| Formula | Space group | System | Theory | Remark | Computed band gap [eV] | experiment |
|---|---|---|---|---|---|---|
| ZnAu2SiSe4 | I-4 | - | r2SCAN+rVV10 | - | 0.28 | - |
| orthorhombic NOCl | Pnma | - | HSE06+D3 | - | 3.46 | - |
| tetragonal Ru2TaTi | P4/mmm | - | TPSS | - | 0.00 | - |
| triclinic VHgO3 | P-1 | - | GW (G₀W₀@r2SCAN) | - | 3.22 | - |
| trigonal Cd2HgS3 | P3m1 | at the lattice parameters of HgZn2S3 | WC | - | 0.57 | - |
| rhombohedral RbGeBr3 | R3m | - | hybrid DFT (HSE06) | - | 1.03 | RbGeBr3 (perovskite): band gap = 2.74 eV |
| triclinic Co2Ag3F7 | P-1 | - | r2SCAN+U | - | 1.33 | - |
| trigonal InBi2PSe3 | P3m1 | - | hybrid DFT (HSE06) | - | 1.19 | - |
| Pt2GeSi | Pmn21 | - | DFT (r2SCAN) | - | 0.00 | - |
| marcasite-type FeSe2 | - | - | PBE0 | doubtful: the step to a band edge, which was taken from another method's bands, may not hold here | 2.20 | band gap = 0.9 eV |
| tetragonal ZnCaSbF | P4/nmm | - | hybrid DFT (HSE06) | - | 1.03 | - |
| monoclinic SnPbSr4 | P2_1/m | - | hybrid DFT (HSE06) | - | 0.50 | - |
| monoclinic NbTaTe6 | Pm | - | r2SCAN+rVV10 | - | 0.00 | - |
| orthorhombic CuYBaTe3 | Cmcm | - | hybrid DFT (HSE06) | - | 1.17 | - |
| orthorhombic AlP | Cmc2_1 | - | HSEsol | - | 2.50 | AlP (F-43m): band gap = 2.52 eV |
| SiC | P-6m2 | - | hybrid DFT (HSE06) | - | 2.36 | SiC (8H, P63mc): band gap = 2.86 eV (indirect, exciton gap) |
| hexagonal SnO2 | P6_222 | - | HSE06@PBE | - | 3.46 | SnO2 (phase not stated): band gap = 3.6 eV (bulk, approximate) |
| Cr3AlN | Pm-3m | - | DFT-LDA | - | 0.00 | - |
| orthorhombic PbSn2Si5 | Cmm2 | biaxially strained by +2% in the (001) plane | DFT-LDA | - | 0.00 | - |
| silver subfluoride (Ag2F) | P-3m1 | +2% uniaxial strain along [1-100] | DFT (r2SCAN) | - | 0.00 | unstrained Ag2F (P-3m1): band gap = 0 eV (a metal, no gap) |
| LaRu2Ga3 | P6/mmm | - | DFT (r2SCAN) | - | 0.00 | - |
| orthorhombic Ti3LaBaRbO9 | Pmn2_1 | - | DFT (r2SCAN) | - | 2.19 | - |
| orthorhombic ScHBrF | Cmc2_1 | - | HSE06+D3 | - | 4.39 | - |
| AlGaSb2 | P-4m2 | - | SCAN | - | 0.58 | - |